Calculated properties

As measured, RbCuZrS3 (Cmcm) has a = 3.76 Å (single crystal, 293 K, single-crystal X-ray diffraction, on the paper's own axes). With RPBE, we obtain for RbCuZrS3 (Cmcm, no. 63) an a-axis length of 3.829 Å, a b-axis lattice constant of 15.378 Å and a c-axis lattice parameter of 9.954 Å. Calculations on a sheet of In3Se4 with r2SCAN yield an a-axis length of 4.013 Å and a vertical height h between the lowest and highest atoms of 9.764 Å. When Ta (Im-3m) is measured, a = 3.3 Å (bcc, 298 K). With r2SCAN, we obtain for body-centered cubic Ta an a-axis length of 3.303 Å. When MgCr2O4 (Fd-3m) is measured, a = 8.333 Å (picrochromite, spinel, 299 K, X-ray diffraction). Calculations on MgCr2O4 (Fd-3m) with rev-vdW-DF2 yield an a-axis length of 8.342 Å. Experiment gives Gd5Si3 (P63/mcm) a = 8.51 Å. With HSEsol, we obtain for Gd5Si3 (P63/mcm) an a-axis length of 8.552 Å and a c-axis lattice parameter of 6.300 Å. Calculations on Ca5Pb4Al (P4/mmm, no. 123) (at 0.5 GPa) with r2SCAN (remark: doubtful: the k-mesh, or the interpolation on it, may be too coarse) yield an a-axis length of 3.716 Å and a c-axis lattice parameter of 20.67 Å. With r2SCAN+rVV10, we obtain for PbS3 (P21/m, no. 11) (at 1.5 GPa) an a-axis length of 5.507 Å, a b-axis lattice constant of 4.023 Å, a c-axis lattice parameter of 8.961 Å, a mass density of 5.284 g/cm3, a mean distance to the closest neighbouring atom of 2.287 Å and a shortest S–X distance (X in the first shell) of 1.890 Å. With r2SCAN, we obtain for Li2CaY3S6 (C2/m, no. 12) an a-axis length of 6.752 Å, a b-axis lattice constant of 11.70 Å, a c-axis lattice parameter of 6.774 Å, a mass density of 3.376 g/cm3, a mean distance to the closest neighbouring atom of 2.739 Å and a β angle of the conventional unit cell of 109.4 °.